DFT results

r²SCAN gives tetragonal AlAu4Cu2 [#139] an energy above the convex hull of 22 meV per atom, an atomisation energy per atom of 3.74 eV/atom, a density of states at the Fermi level of 0.30 per eV per atom, a Sommerfeld parameter γ from the bare DOS at EF of 4.90 mJ/(mol K²), a ρ of 13.65 g/cm^3 and a heat of formation with spin-orbit effects included of -0.164 eV/atom.
r²SCAN predicts that triclinic CrInLa3S7 [#1] has a heat capacity at 50 K and constant volume of 86 J/(mol K), a heat capacity at 100 K and constant volume of 179 J/(mol K), a heat capacity at 200 K and constant volume of 256 J/(mol K), a heat capacity at 298 K and constant volume of 278 J/(mol K), a heat capacity at 600 K and constant volume of 294 J/(mol K) and a heat capacity at 1000 K and constant volume of 298 J/(mol K).
PBEsol+DMFT gives tetragonal CoNi4Si3Y2 [#115] a γ of 44.46 mJ/(mol K²).
PBEsol+DMFT gives cubic CuMoTi2 [#225] a γ of 8.368 mJ/(mol K²).
r²SCAN predicts that tetragonal Ir9PtW2 [#123] has an energy above the convex hull of 20 meV per atom, an atomisation energy per atom of 7.38 eV/atom, a density of states at the Fermi level of 0.56 per eV per atom, a Sommerfeld parameter γ from the bare DOS at EF of 16.0 mJ/(mol K²), a ρ of 21.87 g/cm^3 and a heat of formation with spin-orbit effects included of -0.224 eV/atom.
r²SCAN+rVV10 predicts that amorphous Si91O9 at 2.122 g/cm³ (remark: a learned potential made the glass) has a vibrational contribution to the entropy at room temperature of 2.49 k_B per atom and a zero-point energy of 61.1 meV per atom.
r²SCAN+rVV10 predicts that CdAs2 [I4122] has an average atomic volume at room temperature of 25.10 Å3/atom, a mass density at room temperature of 5.78 g/cm^3, a static-lattice bulk modulus of 47 GPa, an inverse compressibility at 0 K of 46 GPa, an inverse compressibility at room temperature of 45 GPa and a Cp(300 K) of 71.7 J/(mol K). When it is measured, the density is 5.8 g/cm³ (directly measured).
r²SCAN gives MoP [Pnma] an energy above the convex hull of 99 meV per atom, an atomisation energy per atom of 5.12 eV/atom, a density of states at the Fermi level of 0.47 per eV per atom, a Sommerfeld parameter γ from the bare DOS at EF of 2.22 mJ/(mol K²) and a ρ of 7.26 g/cm^3. When MoP (P-6m2) is measured, the Sommerfeld coefficient is 2.38 mJ/(mol K²) (from the heat capacity, on a single crystal) and the density is 7.2 g/cm³ (X-ray).